DFT results

* C13H14Br2 in P-1: r2SCAN+rVV10 dNN(C–H) 1.08 Å, first-neighbor distance r(C–C) 1.46 Å, dNN(C–Br) 1.93 Å
* RbCeNiF6 in P-31c: r2SCAN+U shifted to the HSE06 gap refractive index at 589 nm (E ⊥ c) 1.44, real part of the refractive index for E ∥ c at 589 nm 1.41
* Sc4Ir3Zn in R-3m: DFT (r2SCAN) imaginary part of the interband dielectric function at 3 eV 8.1, imaginary part of the interband dielectric function at 5 eV 14
* orthorhombic neodymium orthoferrite: r2SCAN+U (remark: 4f levels left out) energy above the convex hull 0.0 meV per atom, mass density 6.90 g/cm³, non-4f contribution to the total magnetic moment 0.00 μB per formula unit; vs experiment: density 7.007 g/cm³ (perovskite, from unit-cell volume)
* VCr2Ga in P42/mmc: DFT (r2SCAN) d(log moment)/d(log volume) 2.12, K 107 GPa
* kyanite-type Al2GeO5: DFT (r2SCAN) (remark: without LO-TO splitting) ω_max(Γ) 881 cm⁻¹
* aluminium selenide in Cc, vacancy on the selenium sublattice, on the 4a site, fractional coordinates 0.14, 0.42, 0.36: DD-RSH-CAM (2+/0) charge transition level above the VBM 1.09 eV, (2+/0) charge transition level below the CBM 2.38 eV, (0/2−) charge transition level above the VBM 3.04 eV, (0/2−) charge transition level below the CBM 0.43 eV
* Sr3Si0.5Ge0.5O in Pnma, random alloy: r2SCAN+rVV10 ΔHf -1.58 eV/atom
* K2AgCuF6 in Fm-3m: DFT (r2SCAN) ΔHf -2.24 eV/atom
* magnesium metavanadate in Amm2: DFT (r2SCAN) largest longitudinal component of the piezoelectric stress tensor in any direction 0.32 C/m2, maximum longitudinal piezoelectric strain coefficient 7.4 pC/N, max. piezo charge constant d (shear mode) 18.2 pC/N, hydrostatic d coefficient magnitude 2.9 pC/N, highest longitudinal piezoelectric coefficient g 163 mV m/N, maximum k_t² 3.3 %
* CuBe2GaS4 in I-42m, at 600 K: DFT (r2SCAN) frequency ω at which the normalized cumulative κL of 100 nm grains reaches 50% 83 cm⁻¹, frequency ω at which the normalized cumulative κL of 100 nm grains reaches 90% 218 cm⁻¹
* CuSnF6 in P-1: DFT (r2SCAN) average Bader volume of Cu 8.8 Å3, average Bader volume of Sn 9.3 Å3, average Bader volume of F 14.5 Å3
* VRh3Ga2 in P4/mmm: DFT (r2SCAN) 3d orbital population per V atom (occupied states) 3.7, V 3d-band center vs. EF (occupied states) -2.13 eV, 4d orbital population per Rh atom (occupied states) 8.4, Rh 4d-band center vs. EF (occupied states) -3.09 eV, 4s orbital population per Ga atom (occupied states) 1.0, Ga 4s-band center vs. EF (occupied states) -8.04 eV
* Fr2SrP2O7 in C2/c: DFT (r2SCAN) 3p orbital population per P atom (occupied states) 1.1, occupied P 3p band center relative to the valence band maximum -4.71 eV, 2p orbital population per O atom (occupied states) 5.1, occupied O 2p band center relative to the valence band maximum -2.28 eV
* CaCd2Cl6 in R3: hybrid DFT (HSE06) computed smallest direct band-gap energy Eg,dir 5.04 eV, computed band gap with SOC 5.01 eV
* NaBPh4 in I-42m: r2SCAN+rVV10 effective mass of holes in the a–b plane 3.5 m_0, hole effective mass along the c axis 7.8 m_0
* Mo4Ru3Co in I4/mmm: DFT (PBEsol) atomic volume 13.9 Å3/atom
* AgTi2Te4 in P2/m: r2SCAN+rVV10 5p orbital population per Te atom (occupied states) 4.5, Te 5p-band center vs. EF (occupied states) -3.16 eV
* wurtzite-stannite copper cadmium germanium sulfide: DFT (r2SCAN) atomic volume 19.8 Å3/atom; vs experiment: volume 19.85 Å³/atom (diffraction)
* amorphous In80Hf20 oxide: r2SCAN+rVV10 (remark: a learned potential made the glass) harmonic heat capacity at 500 K 0.385 kJ/(kg K), harmonic heat capacity at 600 K 0.396 kJ/(kg K)
* Ca5CuAu2 in Pbam: DFT (r2SCAN) DOS(EF) 0.53 per eV per atom
* Nb3Mn3C in I41md: PBEsol+DMFT at 600 K with a fixed double counting smaller of the magnetic-ion shares of the valence and conduction band edge states in DMFT, taken as 0 when no gap exists or a wide band sets it 0.00 %
* Y6MgPd2 in Immm: DFT (r2SCAN) DOS(EF) 0.93 per eV per atom
* Pb4ZrSb3O13 in R3m: DFT (r2SCAN) DOS(EF) (with SOC) 0.14 per eV per atom